Crystal & Symmetry & Theory & Bulk modulus [GPa] & expt. \\
\hline
Hf-Ni compound Hf$_{3}$Ni$_{7}$ & P$\bar{1}$, No. 2 & r2SCAN & 189 & - \\
Pt(SO$_{4}$)$_{2}$ (platinum(IV) sulfate) & C2/m, No. 12 & r2SCAN+rVV10 & 23 & - \\
Co-Ir compound CoIr$_{2}$ & P$\bar{3}$m1, No. 164 & r2SCAN & 313 & - \\
ZnMn3O10 & P1 & r2SCAN+U+rVV10 & 43 & - \\
IrPd2Al8 & C2/m & r2SCAN & 129 & - \\
Ti$_{2}$Se$_{2}$S & R$\bar{3}$m, No. 166 & r2SCAN+rVV10 & 51 & - \\
thulium nickel germanide TmNi2Ge2 & I4/mmm & r2SCAN & 135 & - \\
CuAgZn2 & P4/mmm & r2SCAN & 120 & - \\
ordered Sn$_{0.25}$Ge$_{0.25}$Si$_{0.5}$O$_{2}$ & Cmm2, No. 35 & PBEsol & 244 & - \\
CrVO4 & Cmmm & r2SCAN+U & 237 & CrVO4 (orthorhombic CrVO4-type (phase III), Cmcm): bulk modulus 63 GPa (300 K, high-pressure powder XRD) \\
Nb$_{2}$SiTe$_{4}$ & P$\bar{1}$, No. 2 & r2SCAN+rVV10 & 41 & - \\
Mg-Y-Rh compound MgYRh & P$\bar{6}$2m, No. 189 & PBEsol & 88 & - \\
Y-Ni-Ga-Al compound YNiGa$_{2}$Al$_{2}$ & Cmcm, No. 63 & r2SCAN & 96 & - \\
D022-type trinickel aluminide & - & HSE06 & 193 & Ni3Al (L1_2, Pm-3m): bulk modulus 173.9 GPa \\
hafnium tantalum carbide Hf$_{2}$TaC$_{2}$ & C2/c, No. 15 & r2SCAN & 205 & - \\
tantalum oxide Ta$_{3}$O & C2/m, No. 12 & r2SCAN & 247 & - \\
Heusler Fe$_{2}$VSi & - & r2SCAN & 209 & - \\
strontium aluminum silicide Sr$_{2}$Al$_{7}$Si & P$\bar{4}$m2, No. 115 & r2SCAN & 58 & - \\
MoHoO4Cl & C2/m & r2SCAN & 82 & - \\
CdGaON & Pca2$_{1}$, No. 29 & r2SCAN & 148 & - \\
Sc2Rh4TlAl & P4/mmm & HSEsol & 185 & - \\
Y$_{2}$SiAs & Cmcm, No. 63 & r2SCAN & 84 & - \\
Sr-Ca-Ni compound SrCa$_{3}$Ni$_{13}$ & R3m, No. 160 & r2SCAN & 69 & - \\
CdZn3S3Se & Cm & PET-OMAD-S+D3(BJ) (machine-learned potential) & 73 & - \\